Simulation summary

TiCo3 in C2/m was studied in vdW-DF2, where its near-Fermi-level density of states (DOS, window half-width ≈ 0.4 eV) equals 1.552 states/eV per atom and its maximum site-projected spin moment equals 0.000 μ_B.
LiSn3I8 in R-3m was studied in r2SCAN+rVV10, where its bandgap calculated with spin–orbit coupling (SOC) equals 0.00 eV.
Within DFT-r2SCAN, monoclinic Nb6C5 is found to have an unscreened plasma frequency of 3.73 eV, a Fermi velocity vF (rms) of 4.25 ×10⁵ m/s, a ρ0 × λ of 16.5 ×10⁻¹⁶ Ω m², a smallest intraband plasma frequency of 3.32 eV, a largest principal plasma frequency of 4.05 eV and a ρ × λ (best axis) of 14.2 ×10⁻¹⁶ Ω m².
the interface of GaSb with Cd0.0625Mg0.9375S0.5Te0.5 on GaSb(110) was studied in HSE06 + spin-orbit coupling, where its valence band offset of GaSb with respect to Cd0.0625Mg0.9375S0.5Te0.5 equals 1.698 eV, its computed bandgap of GaSb equals 0.593 eV and its computed bandgap of Cd0.0625Mg0.9375S0.5Te0.5 equals 2.668 eV.
Within r2SCAN+U, K2MnSi3O8 in P1 is found to have a V/N of 14.8 Å^3/atom.
LuPuO4 in P4/mmm was studied in DFT-r2SCAN, where its plutonium site moment equals 2.92 μ_B and its oxygen site moment equals -0.06 μ_B.
ZnGeO3 in Amm2 was studied in GW (G0W0@HSE06), where its computed E_gap equals 4.53 eV.
Within r2SCAN+rVV10, MgGe2Sb2 in Cmcm is found to have a V/N of 24.6 Å^3/atom.
The (231) facet of Ga4Te in I4/m was studied in DFT-PBEsol, where its surface energy per unit area equals 0.18 J m-2.
Within DFT-r2SCAN, SnGeO4 in Cmmm is found to have a Fröhlich α (electrons) of 1.04, a conduction-band polaron binding energy of 81 meV, an electron polaron mass of 0.27 m_0, a hole Fröhlich parameter αh of 2.61, a polaron binding energy Ep (holes) of 210 meV and a m_pol (holes) of 2.5 m_0.
Within DFT-r2SCAN, La4Ge2Bi in I-42d is found to have an orbital-resolved DOS at EF for La 5d (eV⁻¹ per La atom) of 0.94, an orbital-resolved DOS at EF for La 4f (eV⁻¹ per La atom) of 0.079, an orbital-resolved DOS at EF for Ge 4s (eV⁻¹ per Ge atom) of 0.007, an orbital-resolved DOS at EF for Ge 4p (eV⁻¹ per Ge atom) of 0.11, an orbital-resolved DOS at EF for Bi 6s (eV⁻¹ per Bi atom) of 0.007 and an orbital-resolved DOS at EF for Bi 6p (eV⁻¹ per Bi atom) of 0.096.
Within r2SCAN+rVV10, the (001) facet of Sr5TeSe4 in I4/m (top layer Sr5TeSe4, then Sr5TeSe4) is found to have a surface energy per unit area of 0.48 J m-2.
Within r2SCAN with HSE06 band edges, substitutional lithium on the zinc site in ZnTa2O6 in Pbcn (at the defect's most favorable μ limit) (remark: further charges may be stable) is found to have a midgap formation energy of 0.32 eV.
La(SO4)(OH) in P21/c was studied in DFT-HSE06, where its computed Eg (direct) equals 7.45 eV and its bandgap calculated with spin–orbit coupling (SOC) equals 7.24 eV. Experimentally, it has an optical gap of 5.18 eV (powder, direct-gap extrapolation, UV-vis absorption) and an optical gap of 5.18 eV (powder, direct-gap Tauc exponent, UV-vis absorption).
Within DFT-r2SCAN, ZrTiO4 in P21212 is found to have a bulk modulus B of 208 GPa. When ZrTiO4 (columbite-type (alpha-PbO2), disordered cations, Pbcn) is measured, the bulk modulus is 144 GPa (ceramic, 300 K, high-pressure x-ray diffraction).
Within DFT-r2SCAN, SrRuSn3 in I4mm is found to have a Fermi-level density of states g(EF) in the presence of SOC of 0.74 per eV per atom.
TaS2Br2 in P-1 was studied in r2SCAN+rVV10, where its formation energy per atom equals -0.94 eV/atom.
Within DFT-r2SCAN, LiFePb2O6 in I4/m is found to have a near-Fermi-level density of states (DOS, window half-width ≈ 0.2 eV) of 0.297 states/eV per atom, a near-EF spin polarization of -4.01 % and a maximum site-projected spin moment of 2.155 μ_B.
Ca2Al in I4/mmm was studied in DFT-r2SCAN, where its bandwidth of hyperbolic dispersion equals 0.00 eV and its average imaginary part of the interband relative permittivity (800–2500 nm) equals 27.
AcCrOsO6 in P312 was studied in r2SCAN+U, where its minimum Os–O interatomic distance equals 1.92 angstrom, its minimum Cr–O interatomic distance equals 1.97 angstrom and its minimum Ac–O interatomic distance equals 2.53 angstrom.
I-42d CuInS2(110) on Pnma La2TiO5(100), fit 2 was studied in r2SCAN+rVV10, where its work of separation W_sep equals 1.32 J m-2, its minimum interfacial distance equals 2.02 angstrom and its interface dipole equals 1.52 eV.
CaScBO4 in P21/m was studied in DFT-r2SCAN, where its Vzz at the Ca nucleus equals -2.90 ×10²¹ V/m², its calcium electric field gradient (EFG) asymmetry parameter equals 0.03, its magnitude of the Ca quadrupole coupling constant equals 2.86 MHz, its highest nuclear quadrupole resonance frequency of calcium equals 0.613 MHz, its Vzz at the Sc nucleus equals 4.06 ×10²¹ V/m² and its scandium electric field gradient (EFG) asymmetry parameter equals 0.85.
the Nb5Si3/Ge(001) contact was studied in DFT-r2SCAN, where its energy per unit interface area equals 1.23 J m-2.
SrCa2Pd9 in R-3m was studied in DFT-r2SCAN, where its formation energy per atom equals -0.57 eV/atom.
Within DFT-r2SCAN, Rb2PtNpO6 in I4/mmm is found to have a bandgap calculated with spin–orbit coupling (SOC) of 0.00 eV.
Ba2Sr2As2O in I4/mmm was studied in r2SCAN+rVV10, where its one-dimensional r.m.s. amplitude of vibration of barium atoms at 0 K equals 0.043 angstrom, its one-dimensional r.m.s. amplitude of vibration of strontium atoms at 0 K equals 0.044 angstrom, its one-dimensional r.m.s. amplitude of vibration of arsenic atoms at 0 K equals 0.046 angstrom and its one-dimensional r.m.s. amplitude of vibration of oxygen atoms at 0 K equals 0.067 angstrom.
Within DFT-r2SCAN, KFeVS3 in P21/m is found to have a formation energy per atom of -1.12 eV/atom.
Holes in Sb3AsTe6 in P21/m was studied in HSE06 + spin-orbit coupling, where its thermopower S with 1e+18 carriers/cm³ at 600 K equals -162 μV/K, its thermopower S with 1e+19 carriers/cm³ at 600 K equals 98 μV/K, its thermopower S with 1e+20 carriers/cm³ at 600 K equals 230 μV/K and its thermopower S with 1e+21 carriers/cm³ at 600 K equals 70 μV/K.
Within r2SCAN+rVV10, Tl2Pb2Te3 in C2/m is found to have a Vzz at the Tl nucleus of -5.47 ×10²¹ V/m², a thallium electric field gradient (EFG) asymmetry parameter of 0.31, a Vzz at the Pb nucleus of -19.1 ×10²¹ V/m² and a lead electric field gradient (EFG) asymmetry parameter of 0.03.
Within r2SCAN+rVV10, Rb4CeNp3S8 in R-3m is found to have a minimum Np–S interatomic distance of 2.84 angstrom, a minimum Ce–S interatomic distance of 2.87 angstrom and a minimum Rb–S interatomic distance of 3.32 angstrom.
Mn2ZnAl in Fm-3m was studied in DFT-r2SCAN, where its bulk modulus B equals 80 GPa.
Within r2SCAN+rVV10, the Mg(0001) [P63/mmc]/BAs(110) [F-43m] interface is found to have a minimum interfacial distance of 2.37 angstrom and an interface dipole of -1.07 eV.